Calculated properties

[r²SCAN+rVV10] K₂AuBi (Cmcm) (remark: without LO-TO splitting): highest phonon wavenumber at q = 0 (without LO–TO splitting) = 156 cm^-1
[PET-OMAD-S (machine-learned potential)] LuTl₃ (Pm3̄m) (remark: without LO-TO splitting): highest phonon wavenumber at q = 0 (without LO–TO splitting) = 98 cm^-1
[PBEsol] KYS₂ (R3̄m) (remark: without LO-TO splitting): highest phonon wavenumber at q = 0 (without LO–TO splitting) = 269 cm^-1
[PET-OMAD-S (machine-learned potential)] L10 PtZn (P4/mmm), at 2.5 GPa (remark: without LO-TO splitting): highest phonon wavenumber at q = 0 (without LO–TO splitting) = 209 cm^-1
[r2SCAN] monoclinic sodium metathioantimonite (C2/c) (remark: without LO-TO splitting): highest phonon wavenumber at q = 0 (without LO–TO splitting) = 317 cm^-1
[r2SCAN] hafnium zirconate (HfZrO₄) (Pc) (remark: without LO-TO splitting): highest phonon wavenumber at q = 0 (without LO–TO splitting) = 732 cm^-1
[r2SCAN] MoPd₃ (I4/mmm) (remark: without LO-TO splitting): highest phonon wavenumber at q = 0 (without LO–TO splitting) = 222 cm^-1
[LDA] lithium aluminum bromide (LiAlBr₄) (Cmcm) (remark: without LO-TO splitting): highest phonon wavenumber at q = 0 (without LO–TO splitting) = 431 cm^-1
[r²SCAN+rVV10] KBeBr₂Cl (C2/m) (remark: without LO-TO splitting): highest phonon wavenumber at q = 0 (without LO–TO splitting) = 591 cm^-1
[r²SCAN+rVV10] titanium(IV) oxysulfate (TiO(SO₄)) (Cc) (remark: without LO-TO splitting): highest phonon wavenumber at q = 0 (without LO–TO splitting) = 1204 cm^-1
[LDA] rock-salt sodium bromide (Fm3̄m), at 2 GPa (remark: without LO-TO splitting): highest phonon wavenumber at q = 0 (without LO–TO splitting) = 181 cm^-1; vs lab value: NaBr (Fm-3m): highest zone-centre phonon = 135 cm⁻¹ (film, far-infrared transmission)
[r2SCAN] B2 YCu (remark: without LO-TO splitting): highest phonon wavenumber at q = 0 (without LO–TO splitting) = 145 cm^-1